Q: What does r2SCAN give for Zn<sub>5</sub>S<sub>3</sub>SeTe (R3m)?
A: The direction-averaged hole mass m<sub>h</sub> (harmonic mean) is 0.318 mₑ.

Q: What does r²SCAN+rVV10 give for C<sub>12</sub>H<sub>8</sub>Ca<sub>2</sub>O<sub>6</sub> (P2<sub>1</sub>/c)?
A: The hull distance is 125 meV atom⁻¹, the cohesive energy (E<sub>coh</sub>) is 5.59 eV atom⁻¹ and the ρ<sub>calc</sub> is 1.97 g/cm3.

Task: estimate the r2SCAN result for TaNbPd<sub>4</sub> (Pmmm).
Answer: CIELAB lightness L* 77, a* (CIELAB colour) 2, yellowness (b*) 0.00 and chroma C* 2

Q: What does r²SCAN+rVV10 shifted to the HSE06 gap give for LaPaSe<sub>4</sub> (P4/mmm)?
A: The calculated excess of the optical onset over the energy gap is 0.57 eV, the direct optical absorption onset E<sub>onset</sub> at 10 μm⁻¹ is 1.96 eV, the 589 nm absorption coefficient due to k-conserving transitions is 15 per μm and the η<sub>max</sub> of an ideal 0.5 μm thick solar cell (direct transitions only) is 15.0 %.

Q: What does r2SCAN give for Ti<sub>5</sub>Cu (Cmmm)?
A: The density of states within about 0.2 eV of the Fermi energy is 1.412 states/eV per atom, the unscreened plasma energy averaged over polarisation directions is 3.066 eV and the orientation-averaged ρλ product is 12.01 10⁻¹⁶ Ω m².

Task: estimate the r²SCAN with HSE06 band edges result for H vacancy in Sr2MgH6 (P-3m1).
Answer: zero-phonon line energy E<sub>ZPL</sub> for capture of a hole by the defect with charge 0 2.56 eV, Franck–Condon relaxation energy on hole trapping by the 0 charge state 0.95 eV, mean phonon energy ħω for hole capture at q = 0 85 meV, S (Huang–Rhys, lower bound) for h⁺ capture at q = 0 11.2, classical barrier ΔE<sub>b</sub> for non-radiative hole capture in the 0 charge state 0.69 eV and emission peak energy for radiative hole capture in charge state 0 1.62 eV

Q: What does HSE06 give for the selenium 3d5/2 core state in Ge<sub>4</sub>Se<sub>3</sub>S (P-1)?
A: The core-level binding energy referenced to the VBM is 53.07 eV.

Q: What does HSE06 give for orthorhombic iron(III) molybdate?
A: The calculated direct gap E<sub>g</sub>^dir is 3.91 eV.

Q: What does r2SCAN give for K<sub>2</sub>BaTa<sub>2</sub>O<sub>7</sub> (I4/mmm) (at T = 600 K)?
A: The a-axis lattice thermal conductivity of a single 100 nm grain is 3.4 W/m·K, the lattice contribution to the thermal conductivity along b within one grain of size 100 nm is 3.4 W/m·K and the κ<sub>L</sub> ∥ c (within one 100 nm grain) is 1.0 W/m·K.

Task: estimate the HSE06 result for N-site H in a-Si<sub>2</sub>N<sub>2</sub>O (remark: this method missed its lab check in oxides; a learned potential made the glass; often inside a band).
Answer: site-to-site standard deviation of the vertical transition level (+1 → +2) relative to the valence band maximum 0.17 eV

Task: estimate the r2SCAN result for Sr<sub>6</sub>Fe(CN<sub>2</sub>)<sub>2</sub>N<sub>3</sub> (P2<sub>1</sub>2<sub>1</sub>2).
Answer: magnetic moment per atom 0.0 μB/atom

Q: What does HSE06 give for CaFe<sub>3</sub>Ti<sub>4</sub>O<sub>12</sub> (Im-3)?
A: The average volume per atom is 10 Å³ per atom.

Q: What does HSE06+SOC give for free holes in Ba<sub>5</sub>SrS<sub>6</sub> (C2/m)?
A: The max. power factor/τ (T = 300 K) is 27 ×10¹⁰ W/(m K² s), the max. power factor/τ (T = 600 K) is 54 ×10¹⁰ W/(m K² s) and the max. power factor/τ (T = 900 K) is 68 ×10¹⁰ W/(m K² s).

Task: estimate the HSE06 result for NaBaNb<sub>2</sub>O<sub>6</sub> (P4/mmm).
Answer: calculated energy band gap 0.0 eV

Task: estimate the DD-RSH-CAM result for Zn on the Se site in Zn<sub>3</sub>BeSe<sub>4</sub> (I-42m).
Answer: transition level ε(+1/+2) measured from the VBM 1.90 eV, transition level ε(+1/+2) measured down from the CBM 1.69 eV, transition level ε(0/+1) measured from the VBM 2.20 eV, transition level ε(0/+1) measured down from the CBM 1.39 eV, transition level ε(-1/0) measured from the VBM 2.71 eV and transition level ε(-1/0) measured down from the CBM 0.89 eV

Q: What does r²SCAN+rVV10 give for Cs<sub>4</sub>SnSiSe<sub>6</sub> (Cm)?
A: The shortest Si–Se bond length is 2.22 Å, the shortest Sn–Se bond length is 2.46 Å and the shortest Cs–Se bond length is 3.48 Å.

Task: estimate the r²SCAN+rVV10 result for cesium fluorosulfonate (CsSO<sub>3</sub>F) (P2<sub>1</sub>/c).
Answer: modulus of elasticity in shear 10 GPa and E-modulus 26 GPa

As measured, NaSbTe2 (alloy, Fm-3m) has a band gap of 0.47 eV.
Q: What does r²SCANh give for NaSbTe<sub>2</sub> (R-3m)?
A: The calculated min. direct gap is 1.649 eV.

Q: What does r2SCAN give for SrYIrO<sub>6</sub> (P-31c)?
A: The shortest Ir–O bond length is 1.90 Å, the shortest Y–O bond length is 2.24 Å and the shortest Sr–O bond length is 2.52 Å.

Experiment gives TbAl2Ge2 (P-3m1) a volume of 20.72 Å³/atom (diffraction).
Task: estimate the r²SCAN+rVV10 result for TbAl<sub>2</sub>Ge<sub>2</sub> (P-3m1).
Answer: average volume per atom 21 Å³ per atom

Task: estimate the r2SCAN result for Mo<sub>3</sub>Cr<sub>3</sub>Ga<sub>2</sub> (Pmm2).
Answer: Ga 4p orbital occupancy per atom 2.4 and E<sub>F</sub>-referenced center of mass of the occupied Ga 4p partial DOS -3.35 eV

Task: estimate the r2SCAN result for Li<sub>2</sub>BaI<sub>4</sub> (I-42d).
Answer: formation energy from the elements -1.7 eV atom⁻¹

Task: estimate the r2SCAN result for ZrTi2Au6 (C2/m).
Answer: magnetic moment per atom 0.0 μB/atom

Task: estimate the r²SCAN+rVV10 result for CsPuP<sub>2</sub>S<sub>7</sub> (P2<sub>1</sub>/c).
Answer: stiffness coefficient c<sub>11</sub> 30.5 GPa, stiffness coefficient c<sub>12</sub> 16.9 GPa, stiffness coefficient c<sub>13</sub> 12.5 GPa, stiffness coefficient c<sub>22</sub> 40.3 GPa, stiffness coefficient c<sub>23</sub> 16.0 GPa and stiffness coefficient c<sub>33</sub> 58.9 GPa

Q: What does r2SCAN give for Sr<sub>2</sub>Mg<sub>3</sub>S<sub>5</sub> (Pnnm)?
A: The ρ<sub>calc</sub> is 2.79 g/cm3, the energy relative to the most stable decomposition products is 167 meV atom⁻¹ and the cohesive energy (E<sub>coh</sub>) is 4.17 eV atom⁻¹.

Q: What does r2SCAN give for LiY<sub>2</sub>AgSe<sub>4</sub> (P2/m)?
A: The calculated direct gap E<sub>g</sub>^dir is 2.15 eV.

Q: What does r²SCAN+U+rVV10 give for MnFeBr6 (C2/c)?
A: The formation energy from the elements is -0.8 eV atom⁻¹.

Task: estimate the HSE06 result for FrCaBr3 (Pm-3m).
Answer: calculated energy band gap 5.5 eV

Q: What does PET-OMAD-S (machine-learned potential) give for LaBi<sub>2</sub>O<sub>4</sub>Br (P4/mmm) (under uniaxial strain of +1.6% in the [100] direction)?
A: The average volume per atom is 18 Å³ per atom.

Task: estimate the r2SCAN result for MgBe2As2 (P-3m1) (at 300 K).
Answer: wavenumber below which vibrational modes carry 50% of the heat current 106 1/cm and wavenumber below which vibrational modes carry 90% of the heat current 177 1/cm

Q: What does r²SCAN with HSE06 band edges give for the O vacancy in magnesium orthogermanate (Mg<sub>2</sub>GeO<sub>4</sub>) (Imma) (8i, frac. coords. 0.22 0.25 0.0, growth conditions minimizing the defect's E<sub>form</sub>)?
A: The ΔE<sub>f</sub>(q = +2) with the Fermi energy at the VBM is -3.30 eV, the ΔE<sub>f</sub>(q = +1) with the Fermi energy at the VBM is -0.22 eV, the ΔE<sub>f</sub>(q = 0) with the Fermi energy at the VBM is 2.96 eV, the ΔE<sub>f</sub>(q = -1) with the Fermi energy at the VBM is 7.93 eV and the ΔE<sub>f</sub>(q = -2) with the Fermi energy at the VBM is 13.18 eV.

Q: What does r2SCAN give for Sr<sub>2</sub>PdAg<sub>2</sub> (C2/m)?
A: The average volume per atom is 27 Å³ per atom.